DFT results

KAu₂O₄ (I4₁/a)
functional: r2SCAN meta-GGA
phonon entropy Sph(50 K): 20.3 J/(mol K)
phonon entropy Sph(100 K): 57.4 J/(mol K)
phonon entropy Sph(200 K): 122.5 J/(mol K)
phonon entropy Sph(298 K): 173.6 J/(mol K)
phonon entropy Sph(600 K): 280.7 J/(mol K)
phonon entropy Sph(1000 K): 366.1 J/(mol K)

Y₃Pd₃Cu (Imm2)
functional: r2SCAN meta-GGA
distance to the convex hull: 55 meV per atom
cohesive energy per atom: 4.82 eV atom⁻¹
DOS at the Fermi level: 0.47 per eV per atom
unrenormalised electronic heat capacity coefficient: 7.70 mJ/(mol K²)
mass per unit volume: 7.26 g/cm^3

Se₀.₅₁Ge₀.₂₈As₀.₂₁ glass
functional: r²SCAN+rVV10
remark: a learned potential made the glass
vibrational entropy (300 K): 4.74 k_B per atom
ZPVE: 28.0 meV per atom

CuAs₂Te (C2/m)
functional: r2SCAN meta-GGA
distance to the convex hull: 116 meV per atom
cohesive energy per atom: 2.91 eV atom⁻¹
DOS at the Fermi level: 0.36 per eV per atom
unrenormalised electronic heat capacity coefficient: 3.36 mJ/(mol K²)
mass per unit volume: 6.83 g/cm^3
energy of formation including the spin-orbit interaction: 0.068 eV atom⁻¹

Cu₄SnO₄ (Immm)
functional: PET-MAD, harmonic, at constant volume, on a structure that the potential relaxed and DFT didn't
harmonic vibrational heat capacity at T = 298 K using a machine-learning force field (MLFF): 181.8 J/(mol K)

CsTl2MnBr8 (P2/m)
functional: r²SCAN+U+rVV10
distance to the convex hull: 116 meV per atom
DOS at the Fermi level: 0.20 per eV per atom
unrenormalised electronic heat capacity coefficient: 5.6 mJ/(mol K²)
mass per unit volume: 5.44 g/cm^3
energy of formation including the spin-orbit interaction: -0.916 eV atom⁻¹

AgCd2AlTe4 (I-42m)
functional: r²SCAN+rVV10
heat capacity at 50 K and constant volume: 98.4 J/(mol K)
heat capacity at 100 K and constant volume: 151.2 J/(mol K)
heat capacity at 200 K and constant volume: 183.2 J/(mol K)
heat capacity at 298 K and constant volume: 192.0 J/(mol K)
heat capacity at 600 K and constant volume: 197.6 J/(mol K)
heat capacity at 1000 K and constant volume: 198.4 J/(mol K)

CrNi (P4/mmm)
functional: r2SCAN meta-GGA
distance to the convex hull: 3 meV per atom
cohesive energy per atom: 4.07 eV atom⁻¹
DOS at the Fermi level: 0.80 per eV per atom
unrenormalised electronic heat capacity coefficient: 3.76 mJ/(mol K²)
mass per unit volume: 7.89 g/cm^3

La5Ir2Ag2 (Cmce)
functional: r2SCAN meta-GGA
distance to the convex hull: 45 meV per atom
cohesive energy per atom: 4.93 eV atom⁻¹
DOS at the Fermi level: 1.05 per eV per atom
unrenormalised electronic heat capacity coefficient: 22.23 mJ/(mol K²)
mass per unit volume: 8.55 g/cm^3
energy of formation including the spin-orbit interaction: -0.512 eV atom⁻¹

LiRu₂B₂ (P4/mbm)
functional: r2SCAN meta-GGA
distance to the convex hull: 0.0 meV per atom
cohesive energy per atom: 5.67 eV atom⁻¹
DOS at the Fermi level: 0.41 per eV per atom
unrenormalised electronic heat capacity coefficient: 4.80 mJ/(mol K²)
mass per unit volume: 8.01 g/cm^3

La3Zn2Al3 (Cmcm)
functional: r2SCAN meta-GGA
distance to the convex hull: 23 meV per atom
cohesive energy per atom: 3.64 eV atom⁻¹
DOS at the Fermi level: 0.35 per eV per atom
unrenormalised electronic heat capacity coefficient: 6.64 mJ/(mol K²)
mass per unit volume: 5.30 g/cm^3

HfSn3O8 (Pmmm)
functional: r2SCAN meta-GGA
lowest zone-centre optic mode frequency (negative when imaginary): 64.24 cm^-1
orientation-averaged linear thermal expansion coefficient αL(300 K): 2.859 ×10⁻⁶ K⁻¹
thermodynamic Grüneisen parameter γth at 300 K: 0.715
Cp at 300 K: 223.3 J/(mol K)
entropy at 298.15 K: 217.9 J/(mol K)

B20 MnGe, under 15 GPa pressure
functional: PBEsol+DMFT
electronic specific heat coefficient Cel/T: 16.186 mJ/(mol K²)
lab value: MnGe (P213) at ambient pressure: Sommerfeld coefficient = 16 mJ/(mol K²)

Ta₂VC₂ (R3̄m)
functional: r2SCAN meta-GGA
distance to the convex hull: 66 meV per atom
cohesive energy per atom: 7.79 eV atom⁻¹
DOS at the Fermi level: 0.32 per eV per atom
unrenormalised electronic heat capacity coefficient: 3.75 mJ/(mol K²)
mass per unit volume: 12.21 g/cm^3
energy of formation including the spin-orbit interaction: -0.627 eV atom⁻¹

NiAl4Ge (P4/mmm)
functional: PBEsol+DMFT
electronic specific heat coefficient Cel/T: 4.392 mJ/(mol K²)

Hf₃Fe₂Si₃ (Cmcm)
functional: r2SCAN meta-GGA
distance to the convex hull: 26 meV per atom
cohesive energy per atom: 6.00 eV atom⁻¹
DOS at the Fermi level: 0.42 per eV per atom
unrenormalised electronic heat capacity coefficient: 8.00 mJ/(mol K²)
mass per unit volume: 9.86 g/cm^3
energy of formation including the spin-orbit interaction: -0.703 eV atom⁻¹

K3PtH5 (P4/mbm)
functional: r2SCAN meta-GGA
phonon entropy Sph(50 K): 37.8 J/(mol K)
phonon entropy Sph(100 K): 90.9 J/(mol K)
phonon entropy Sph(200 K): 163.8 J/(mol K)
phonon entropy Sph(298 K): 216.9 J/(mol K)
phonon entropy Sph(600 K): 330.3 J/(mol K)
phonon entropy Sph(1000 K): 429.3 J/(mol K)

Ca₃PtZn₂ (Pnma)
functional: r2SCAN meta-GGA
distance to the convex hull: 30 meV per atom
cohesive energy per atom: 3.02 eV atom⁻¹
DOS at the Fermi level: 0.63 per eV per atom
unrenormalised electronic heat capacity coefficient: 8.88 mJ/(mol K²)
mass per unit volume: 4.77 g/cm^3
energy of formation including the spin-orbit interaction: -0.530 eV atom⁻¹

La₃Ag₂In₄ (C2/m)
functional: r2SCAN meta-GGA
distance to the convex hull: 6 meV per atom
cohesive energy per atom: 3.61 eV atom⁻¹
DOS at the Fermi level: 0.52 per eV per atom
unrenormalised electronic heat capacity coefficient: 11.07 mJ/(mol K²)
mass per unit volume: 7.41 g/cm^3

Au₁₄ZnGa (Cmmm)
functional: r2SCAN meta-GGA
distance to the convex hull: 26 meV per atom
cohesive energy per atom: 3.30 eV atom⁻¹
DOS at the Fermi level: 0.32 per eV per atom
unrenormalised electronic heat capacity coefficient: 12.0 mJ/(mol K²)
mass per unit volume: 17.44 g/cm^3
energy of formation including the spin-orbit interaction: -0.044 eV atom⁻¹

Sr₂NiO₃Cl (P4/nmm)
functional: r²SCAN+U
distance to the convex hull: 17 meV per atom
DOS at the Fermi level: 0.19 per eV per atom
unrenormalised electronic heat capacity coefficient: 3.08 mJ/(mol K²)
mass per unit volume: 4.89 g/cm^3

CaMnO3 (Pnma)
functional: harmonic phonons (r²SCAN, with PBEsol+U's Born charges)
r2SCAN first phonon gap ω_top/ω_bottom (no gap = 1): 1.14
ZPVE (r²SCAN): 68.2 meV per atom
phonon entropy at 298 K calculated with r2SCAN: 84.5 J/(mol K)
isochoric heat capacity at 298 K from r2SCAN harmonic lattice dynamics: 95.0 J/(mol K)
harmonic ρc_v(298 K) from r2SCAN: 3.08 MJ/(m³·K)

TbS2 (P21/c)
functional: r2SCAN meta-GGA
phonon entropy Sph(50 K): 9.0 J/(mol K)
phonon entropy Sph(100 K): 29.1 J/(mol K)
phonon entropy Sph(200 K): 65.7 J/(mol K)
phonon entropy Sph(298 K): 92.1 J/(mol K)
phonon entropy Sph(600 K): 141.9 J/(mol K)
phonon entropy Sph(1000 K): 179.7 J/(mol K)

HfZr₂Ni₄Ge₄ (Immm)
functional: PBEsol+DMFT
electronic specific heat coefficient Cel/T: 11.54 mJ/(mol K²)